DFT results

compound & symmetry & case & theory & remark & result & experimental value \\
\hline
CuHo2Ge4O12 & P-1 & 300 K & DFT-r2SCAN & - & frequency below which heat is carried in 100 nm grains (50%) 65 cm-1; frequency below which heat is carried in 100 nm grains (90%) 244 cm-1 & - \\
Rh4FeY2B4 & Fmmm & - & DFT-r2SCAN & - & mean Bader basin volume (Y) 14.1 Å³; mean Bader basin volume (Fe) 12.3 Å³; mean Bader basin volume (Rh) 16.4 Å³; mean Bader basin volume (B) 9.1 Å³ & - \\
junction between Ba0.5Pb0.5Zr0.25Sn0.75O3 and LaScO3 (substrate: Ba0.5Pb0.5Zr0.25Sn0.75O3(001)) & - & - & a dielectric-dependent hybrid + SOC & this method failed a lab check: barrier for electrons & electron barrier from the first layer into the second 1.711 eV & - \\
Sc3CoN & Pm-3m & - & DFT (LDA) & - & formation energy -0.9 eV/atom & - \\
HfScSb & I4/mmm & - & DFT-r2SCAN & - & electrons per atom (filled shells, Sc 3d) 1.9; band centre from the Fermi level (filled shells, Sc 3d) -1.68 eV; electrons per atom (filled shells, Hf 5d) 3.2; band centre from the Fermi level (filled shells, Hf 5d) -1.74 eV; electrons per atom (filled shells, Sb 5s) 1.5; band centre from the Fermi level (filled shells, Sb 5s) -10.24 eV & - \\
AuNiMn4N2 & P-6m2 & - & DFT-r2SCAN & - & nearest neighbours (Mn–N) 2.02 Å; nearest neighbours (Mn–Ni) 2.53 Å; nearest neighbours (Mn–Au) 2.80 Å & - \\
amorphous C57H43 at 2.481 g/cm³ & - & - & r2SCAN+rVV10 & a learned potential made the glass; the glass is under strong stress & pressure 30.6 GPa & - \\
CaCuP2O7 & P21/c & - & DFT-PBE & - & volume 12 Å³/atom & volume = 11.77 Å³/atom (diffraction) \\
Sn2HfGeO8 & Cmmm & - & DFT-PBEsol & - & volume 12 Å³/atom & - \\
Sn2Co2Cu2AuAg & Pmmm & SL with (m, n) = (2, 2) & HISS & doubtful: the cell isn't fully relaxed & density of states within about 0.4 eV of the Fermi level 0.221 states/eV per atom; spin polarisation near the Fermi level -9.11 %; largest spin moment on one atom 2.049 μB & - \\
In4Ni2Tb5 & Pbam & - & DFT-r2SCAN & - & shear modulus 38.4 GPa; Young's modulus 97.8 GPa; Poisson ratio 0.27; density 8.87 g/cm³; hydrostatic bulk modulus 71.6 GPa; universal anisotropy index 0.48 & - \\
GaAl3P2Bi2 & R3m & ε_biax = +1.5% in the (0001) plane & DFT-r2SCAN & - & lowest optical phonon at the zone centre (negative if imaginary) 32.11 cm⁻¹ & - \\
Mo3RbSe3 & P63/m & (31-40) surface plane & DFT-r2SCAN & - & surface energy 0.2 J/m2 & - \\
alpha-ZnP2O6 & - & - & r2SCAN+rVV10 & - & shear modulus 49 GPa; Young's modulus 124 GPa & - \\
AuCs2Br4 & P4/mmm & - & r2SCAN+rVV10 & - & calculated least direct gap 0.67 eV; calculated band gap with spin-orbit coupling 0.61 eV & - \\
Ca3Ga9Ge2 & Immm & - & DFT-r2SCAN & - & width of hyperbolic range 0.00 eV; mean interband ε2 from 800 to 2500 nm 58 & - \\